## Cs5S3 (space group I4/m)
r²SCAN+SOC results
r²SCAN energy gap with spin-orbit interaction: 1.64 eV

## Cs2K4Mg2O5 (space group C2/m, No. 12)
r²SCAN+SOC results
r²SCAN energy gap with spin-orbit interaction: 2.53 eV

## K5AuF8 (space group I-4)
r²SCAN+SOC results
r²SCAN energy gap with spin-orbit interaction: 2.23 eV

## BaCaBe2(BO3)2F2 (space group P-3c1)
r²SCAN+SOC results
r²SCAN energy gap with spin-orbit interaction: 6.72 eV

## LiScIrSb (space group F-43m, No. 216)
r²SCAN+SOC results
r²SCAN energy gap with spin-orbit interaction: 1.11 eV

## NaYI4 (space group P2/m)
r²SCAN+SOC results
r²SCAN energy gap with spin-orbit interaction: 2.36 eV

## C15H17BrO3S (space group P-1, No. 2)
r²SCAN+SOC results
r²SCAN energy gap with spin-orbit interaction: 3.56 eV

## MgCoGaO4 (space group P4122, No. 91)
r²SCAN+SOC results
r²SCAN energy gap with spin-orbit interaction: 1.81 eV

## ZnTc2O8 (space group P-3m1)
r²SCAN+SOC results
r²SCAN energy gap with spin-orbit interaction: 3.56 eV

## Cs2ZrW3O12 (space group C2)
r²SCAN+SOC results
r²SCAN energy gap with spin-orbit interaction: 3.32 eV
experimental value: CsZr0.5W1.5O6 (alloy, Fd-3m): band gap = 3.5 eV (diffuse reflectance)

## ordered In0.5Al0.5F3 (space group P-31c, No. 163)
r²SCAN+SOC results
r²SCAN energy gap with spin-orbit interaction: 6.13 eV

## C8H21O4PS (space group P-1, No. 2)
r²SCAN+SOC results
r²SCAN energy gap with spin-orbit interaction: 5.98 eV

## CsTlTe (space group C2/m)
r²SCAN+SOC results
r²SCAN energy gap with spin-orbit interaction: 1.33 eV

## InSnBr3 (space group R-3, No. 148)
r²SCAN+SOC results
r²SCAN energy gap with spin-orbit interaction: 2.51 eV

## Mg2SiTe4 (space group Pnma, No. 62)
r²SCAN+SOC results
r²SCAN energy gap with spin-orbit interaction: 1.16 eV

## CaYbBr4 (space group Cmmm, No. 65)
r²SCAN+SOC results
r²SCAN energy gap with spin-orbit interaction: 0.54 eV

## ordered NaGa0.5Al0.5Se2 (space group I-4, No. 82)
r²SCAN+SOC results
r²SCAN energy gap with spin-orbit interaction: 2.81 eV

## Ag2InBS4 (space group I-4, No. 82)
r²SCAN+SOC results
r²SCAN energy gap with spin-orbit interaction: 1.45 eV

## C15H10BrFO3S (space group P-1, No. 2)
r²SCAN+SOC results
r²SCAN energy gap with spin-orbit interaction: 3.43 eV

## CuSbS2 (space group C2/c, No. 15)
r²SCAN+SOC results
r²SCAN energy gap with spin-orbit interaction: 1.24 eV
experimental value: CuSbS2 (Pnma): band gap = 1.5 eV

## C20H18OS (space group P21, No. 4)
r²SCAN+SOC results
r²SCAN energy gap with spin-orbit interaction: 2.82 eV

## Cs3Tl2I3Br2 (space group I4/mmm, No. 139)
r²SCAN+SOC results
r²SCAN energy gap with spin-orbit interaction: 3.15 eV

## NaBaPdH3 (space group P63/mmc)
r²SCAN+SOC results
r²SCAN energy gap with spin-orbit interaction: 1.84 eV

## KHC4O4F2 (space group Pbcm, No. 57)
r²SCAN+SOC results
r²SCAN energy gap with spin-orbit interaction: 3.37 eV

## RbAuTe2 (space group P4/mbm, No. 127)
r²SCAN+SOC results
r²SCAN energy gap with spin-orbit interaction: 0.82 eV

## Sr(BrO3)2·H2O (space group C2/c, No. 15)
r²SCAN+SOC results
r²SCAN energy gap with spin-orbit interaction: 4.72 eV

## RbPbP (space group P3m1)
r²SCAN+SOC results
r²SCAN energy gap with spin-orbit interaction: 0.60 eV

## Pb2SiSe4 (space group P21/c, No. 14)
r²SCAN+SOC results
r²SCAN energy gap with spin-orbit interaction: 1.63 eV